Simulation summary

At the HSE12s level, CrAlH6 (space group #148) shows a V/N of 8.5 Å3/atom.

According to DFT-PBEsol, HfTiAu2 (space group C2/m) (+3.6% uniaxial strain along [100]) has a V/N of 17.7 Å3/atom.

As measured, MnTiO3 (R-3) has a volume of 10.89 Å³/atom (diffraction). According to r²SCAN+U, LiNbO3-type manganese titanate has a V/N of 10.8 Å3/atom.

Experimentally, LaSb (Fm-3m) has a volume of 34.35 Å³/atom (diffraction). According to PET-OMat-S (machine-learned potential), lanthanum antimonide (space group #194) has a V/N of 43.4 Å3/atom.